Formula & Symmetry & System & Functional & Remark & Result & expt. \\
\hline
AgS & Fm-3m & (111) face & r2SCAN & perhaps lowered by a distortion & surface energy 0.5 J/m2 & - \\
CaTa2O6 & P-31m & - & HSE06 & - & calculated least direct gap 5.93 eV; density 6.86 g/cm³ & - \\
In4KCl5 & I-4 & - & r2SCAN+rVV10 & - & density 3.88 g/cm³; energy above competing phases 40 meV/atom; cohesive energy 3.05 eV/atom & - \\
ZnMo3Ti4 & Im-3m & - & PBEsol with the coupling to phonons & - & Sommerfeld coefficient γ 45.27 mJ/(mol K²) & - \\
Na2Hf2Sb2O & I4/mmm & - & r2SCAN & - & density 6.95 g/cm³; cohesive energy 4.51 eV/atom; states at Fermi level 0.42 per eV per atom & - \\
Nb2PbCCl2 & P-3m1 & - & r2SCAN+rVV10 & - & density 6.67 g/cm³; cohesive energy 5.50 eV/atom; states at Fermi level 0.457 per eV per atom & - \\
InAuTi & Cmcm & - & r2SCAN & - & magnetic moment 0.0 μB/atom & - \\
Ni2BaGe2 & I4/mmm & - & r2SCAN+rVV10 & - & formation energy -0.5 eV/atom & - \\
alpha-cesium chloride & Pm-3m & start: r²SCAN & GW (G₀W₀@r2SCAN) & - & calculated band gap 8.4 eV & band gap = 8.3 eV \\
rhombohedral Sb & R-3m & - & PET-OMat-S (machine-learned potential) & - & volume 32 Å³/atom & volume = 30.21 Å³/atom (299 K, diffraction) \\
hexagonal perovskite cesium vanadium trichloride & - & - & HSE06 & - & magnetic moment 0.0 μB/atom & - \\
rock-salt ScSe & Fm-3m & - & LDA & - & density of states within about 0.4 eV of the Fermi level 0.574 states/eV per atom & - \\
MgAuBi & F-43m & - & r2SCAN & - & density 9.74 g/cm³; energy above competing phases 57 meV/atom; cohesive energy 2.82 eV/atom; states at Fermi level 0.19 per eV per atom & - \\
Na2CdSn & P63/mmc & - & r2SCAN+rVV10 & - & magnetic moment 0.0 μB/atom & - \\
Hg4BF5 & P1 & - & HSE06 & - & calculated band gap 1.7 eV & - \\
Nb2Fe5O12 & R3 & - & r2SCAN+rVV10 & - & largest atomic moment 3.80 μB; magnetisation 0.22 T; size of the spin polarisation at Fermi level 58 %; lead of parallel spins over the best other order -170.3 meV per magnetic atom & - \\
VReSi4 & Cmmm & - & r2SCAN & - & density 7.64 g/cm³; energy above competing phases -11 meV/atom; cohesive energy 5.58 eV/atom; states at Fermi level 0.10 per eV per atom & - \\
Zn2MgO3 & I-4m2 & +3% [001] uniaxial strain & B3LYP & - & calculated band gap 3.5 eV & Zn2MgO3 (alloy, P63mc): band gap = 3.99 eV (film, optical transmission) \\
SnHgK2S4 & I-42m & - & HSEsol & - & volume 25 Å³/atom & - \\
gallium-doped silicon grown at 1100 °C with a dopant concentration of 10^16.5 cm⁻³ & - & - & VASP (PBEsol with hybrid band edges) & - & log10 of the holes per cm³ 16.49; log10 of the compensating charge per cm³ 12.23 & - \\
Pb2MgCa & Fm-3m & - & PBEsol & - & formation energy -0.3 eV/atom & - \\
CrVO4-type aluminum phosphate & - & - & HSE06 & - & calculated least direct gap 7.42 eV & - \\
dizirconium silicide (Zr2Si) & I4/mcm & - & r2SCAN & - & resistivity times mean free path, ρλ (along c) 12.02 10⁻¹⁶ Ω m² & - \\
InAlAg2Te4 & I-4 & - & PET-OMAD-S (machine-learned potential) & - & transverse speed of sound in a polycrystal 1.676 km/s; elastic Debye temperature 177.2 K & - \\
CsAuSe4 & C2/m & - & r2SCAN+rVV10 & - & static dielectric constant 11 & - \\
NbTiCP & P4/mmm & - & PBEsol & - & volume 13 Å³/atom & - \\
LiNiF4 & Cmm2 & - & r2SCAN+U & - & density 3.83 g/cm³ & - \\
LaPI & P21/c & - & r2SCAN+rVV10 & - & calculated band gap 1.1 eV & - \\
SnAlZnLi5 & R3m & - & r2SCAN & - & density 3.14 g/cm³; energy above competing phases 45 meV/atom; cohesive energy 2.32 eV/atom; states at Fermi level 0.27 per eV per atom & - \\
zinc-blende gallium antimonide & F-43m & -3% [001] uniaxial strain, lateral dimensions fixed & PBE & - & energy relative to the unstrained cell 6.226 meV/atom; uniaxial stress, positive in tension -2.240 GPa & - \\
Na2MgSe2 & Ibam & - & PBEsol+D3(BJ) & - & electron effective mass 0.21 m_e & - \\
potassium aurate (KAuO2) & Cmce & - & the RPA on formation and cohesion (on PBEsol's orbitals) & - & formation energy by the RPA -0.84 eV per atom; cohesive energy by the RPA 3.05 eV per atom & - \\